{"compound": "tetragonal BaSrMo2O8", "space_group": "I-4", "method": "HSE06", "magnetic moment per atom [Bohr magnetons per atom]": 0.00}
{"compound": "Hf2CoCuSn2", "space_group": "P-4m2", "method": "r2SCAN", "crystallographic density Dx [g/cm3]": 10.47, "E_hull (compound itself excluded from the hull) [meV per atom]": -99, "cohesive energy (E_coh) [eV atom⁻¹]": 5.09}
{"compound": "tetragonal TiMoSi", "space_group": "I41md", "method": "r2SCAN", "frequency of the lowest Γ-point optical mode (negative values denote imaginary frequencies) [cm-1]": -114.4}
{"compound": "cubic K2TlAsS3", "space_group": "P213", "method": "r2SCAN+rVV10", "volume [Å^3/atom]": 28.5}
{"compound": "antifluorite lithium oxide", "system": "+1% (001) biaxial strain", "method": "PET-OMAD-S (machine-learned potential)", "volume [Å^3/atom]": 8.2, "measured": "unstrained Li2O (Fm-3m): volume 8.18 Å³/atom (diffraction)"}
{"compound": "monoclinic sulfur trioxide", "space_group": "Cc", "method": "r2SCAN+rVV10", "crystallographic density Dx [g/cm3]": 2.62, "E_hull (compound itself excluded from the hull) [meV per atom]": 18, "cohesive energy (E_coh) [eV atom⁻¹]": 4.05, "measured": "SO3 (phase not stated): cohesive energy 1480.8 kJ/mol (enthalpy of atomisation at 298 K); SO3 (γ, Pna21): density 2.29 g/cm³"}
{"compound": "tetragonal CuNb2MoCo8", "space_group": "P-4m2", "method": "PBE", "density of states N(E) averaged over approximately EF ± 0.4 eV [states/eV per atom]": 1.392, "spin polarisation of the electronic states near the Fermi level [%]": -30.25, "largest local magnetic moment (spin contribution) [μ_B]": 1.232}
{"compound": "SiSn", "space_group": "R-3m", "method": "PET-OMAD-S (machine-learned potential)", "incompressibility [GPa]": 53}